At the r2SCAN level, Ba2Y(BO3)2Cl (P21/m) shows a B/G ratio of 2.35, a longitudinal elastic wave velocity (vl) of 5.16 km/s, a shear wave velocity of 2.69 km/s, a mean acoustic wave velocity of 3.01 km/s, a Debye temperature (ΘD) of 355 K and a lower limit of lattice thermal conductivity of 0.92 W/(m·K).
At the r²SCAN+rVV10 and r²SCAN level, AgIn5Se4S4 (No. 111) shows a max. longitudinal piezo coefficient e of 0.32 C/m2, a largest longitudinal piezoelectric charge coefficient of 7.5 pC/N, a largest piezoelectric shear constant d of 14.1 pC/N, a magnitude of the hydrostatic piezoelectric coefficient dh of 0.0 pC/N, a max. longitudinal piezo voltage constant g of 77.5 mV m/N and a square of the maximum thickness-mode electromechanical coupling factor of 1.7 %.
According to r2SCAN, YNiIn2 (No. 63) has a mean CLTE (100 K) of 10.4 ×10⁻⁶ K⁻¹, a mean CLTE (200 K) of 12.9 ×10⁻⁶ K⁻¹, a mean CLTE (300 K) of 13.5 ×10⁻⁶ K⁻¹, a mean CLTE (400 K) of 13.7 ×10⁻⁶ K⁻¹, a mean CLTE (500 K) of 13.8 ×10⁻⁶ K⁻¹ and a mean CLTE (700 K) of 13.9 ×10⁻⁶ K⁻¹.
According to r²SCAN+rVV10, non-crystalline Hf22.7Al18.6O29.3N29.3 (remark: a learned potential made the glass) has a ρ of 7.46 g/cc.
Measurements on Zn2Te3O8 (C2/c) find a band gap of 3.75 eV (single crystal, optical absorption). At the PBE0 level, zincospiroffite (Zn2Te3O8) shows a calculated band gap of 5.57 eV.
At the PBEsol+DMFT level, CaMn2Sn2 (No. 139) (remark: not the ground state) shows a maximum long-time d-shell magnetic moment in the paramagnetic phase of 3.131 Bohr magnetons and a largest instantaneous d-shell moment m_inst of 3.366 Bohr magnetons.
At the MACE-MPA-0 (machine-learned potential) level, lead metavanadate (PbV2O6) (No. 12) (remark: doubtful: it relaxed to a cell whose proportions differ from the given one's by over 8%) shows an average volume per atom of 17.9 Å³/atom.
According to r2SCAN, CdHfO3 (Pnma) has a bulk modulus B of 189 GPa.
According to r2SCAN, LaBi2O4I (No. 123) (calculated at 300 K) has a lattice contribution to the thermal conductivity along a within one grain of size 100 nm of 5.3 W/(m·K), a single-grain lattice thermal conductivity κl (b axis, 100 nm grain) of 5.3 W/(m·K) and a single-grain lattice thermal conductivity κl (c axis, 100 nm grain) of 0.74 W/(m·K).
According to r²SCAN, from the optical spectrum, Li4CuZnSi2 (No. 187) has a conduction-electron plasma energy of 4.37 eV.
According to HSE06, BaGe3O4 (P-62c) has a calculated band gap of 3.09 eV.
According to PBEsol, magnesium orthogermanate (Mg2GeO4) (No. 55) has a frequency of the lowest Γ-point optical mode (negative values denote imaginary frequencies) of 107.5 cm-1.
At the r²SCAN+rVV10 level, CsCeTeS (No. 187) shows an average QTAIM charge of Cs of 0.77 e, an average QTAIM charge of Ce of 1.79 e, an average QTAIM charge of Te of -1.20 e and an average QTAIM charge of S of -1.36 e.
At the AM05 level, FeIn (P6/mmm) shows a formation energy from the elements of 0.11 eV atom⁻¹.
According to r²SCAN+rVV10, a (021)-oriented surface of Ba3Bi5 (No. 43) has a surface energy σ of 0.52 J m⁻².
According to r2SCAN, LaPd2SnP (No. 129) has a Vzz at the P nucleus of 0.99 ×10²¹ V/m² and a (Vxx − Vyy)/Vzz at the P site of 0.00.
According to r2SCAN, an O-on-N substitution (next to 2 Al, 1 Ga and 1 In) in InGaAl3N5 (No. 8) (substituted fraction x = 1/15) has a ΔE_sub of -1.02 eV.
As measured, SrTiO3 (Pm-3m) has a density of 5.13 g/cm³ (synthetic). At the r²SCAN+U level, antiferrodistortive strontium titanate shows a mass density of 5.10 g/cc and an energy relative to the most stable decomposition products of -47 meV/atom.
At the r²SCAN with HSE06's shift level, amorphous Si86B14 oxide (remark: a learned potential made the glass) shows a calculated Tauc-plot optical bandgap of 8.401 eV and an optical constant n at 633 nm of 1.460.
According to HSE06, a Si-on-O substitution in non-crystalline Zr2Al2O7 (remark: this method missed its lab check; a learned potential made the glass) has a trap level σ over sites (vertical transition +1 → +2, energies from Ev) of 0.50 eV, a trap level σ over sites (vertical transition +1 → 0, energies from Ev) of 0.26 eV, a trap level σ over sites (vertical transition 0 → +1, energies from Ev) of 0.55 eV, a trap level σ over sites (vertical transition -1 → 0, energies from Ev) of 1.00 eV and a trap level σ over sites (vertical transition -2 → -1, energies from Ev) of 0.68 eV.
According to r2SCAN, the 119Sn Mössbauer effect in La2Cu4ZnSn (No. 164) has an isomer shift at Sn nuclei (CaSnO3 or SnO2 standard) of 1.53 mm/s, a tin quadrupole splitting Δ of 0.25 mm/s, a Vzz at the Sn nucleus of -2.99 ×10²¹ V/m² and a (Vxx − Vyy)/Vzz at the Sn site of 0.00.
According to r2SCAN, AgAu4In (No. 12) has a 44 component of the elastic stiffness tensor in Voigt notation of 19.1 GPa, a 55 component of the elastic stiffness tensor in Voigt notation of 11.3 GPa, a 66 component of the elastic stiffness tensor in Voigt notation of 24.1 GPa, a 15 component of the elastic stiffness tensor in Voigt notation of 5.8 GPa, a 25 component of the elastic stiffness tensor in Voigt notation of -7.4 GPa and a 35 component of the elastic stiffness tensor in Voigt notation of -3.8 GPa.
According to HSE06, Sc3Zn2Ga (No. 164) has an average DOS within approximately ±0.2 eV of the Fermi level of 0.501 states/eV per atom.
According to HSE06, Al4Cr2O9 (No. 165) has a maximum absolute site-projected moment within Cr spheres of 2.43 Bohr magnetons.
According to r²SCAN, from the optical spectrum, Y3Se4 (No. 160) has a conduction-electron plasma energy of 2.58 eV.
According to r²SCAN+U, Ca3FeAlHf2SiO12 (No. 122) has a shear modulus of 74 GPa and a Young's modulus E of 187 GPa.
According to r2SCAN, SrBiO3 (R3) (at 300 K) has a lattice contribution to the thermal conductivity along a within one grain of size 100 nm of 2.0 W/(m·K), a single-grain lattice thermal conductivity κl (b axis, 100 nm grain) of 2.0 W/(m·K) and a single-grain lattice thermal conductivity κl (c axis, 100 nm grain) of 1.5 W/(m·K).
According to OFR2, TiMo5IrAg (Pmm2) has an average DOS within approximately ±0.4 eV of the Fermi level of 0.986 states/eV per atom.
According to r²SCAN shifted to the HSE06 gap, Cu15Nb2V3Se20 (P-42m) has a refractive index at 589 nm (E ⊥ c) of 3.38 and a refractive index n in the crystallographic c direction at λ = 589 nm of 3.35.
At the r2SCAN level, lithium metasilicate (Li2SiO3) (No. 36) shows a Vzz at the Li nucleus of 0.182 ×10²¹ V/m², a (Vxx − Vyy)/Vzz at the Li site of 0.55, a size of the Li NMR quadrupolar coupling CQ of 0.176 MHz, a position of the highest-frequency peak in the lithium NQR spectrum of 0.092 MHz, a Vzz at the Si nucleus of -4.65 ×10²¹ V/m² and a (Vxx − Vyy)/Vzz at the Si site of 0.68.
At the r2SCAN level, Ti2AgAu (No. 99) shows an average QTAIM charge of Ti of 0.88 e, an average QTAIM charge of Ag of -0.64 e and an average QTAIM charge of Au of -1.12 e.
At the r²SCAN with spin–orbit coupling level, Sr2Mn2CuAs2O2 (No. 119) shows a magnetocrystalline anisotropy coefficient of -0.16 MJ/m³ and a magnetocrystalline anisotropy (MCA) of -0.077 meV per magnetic atom.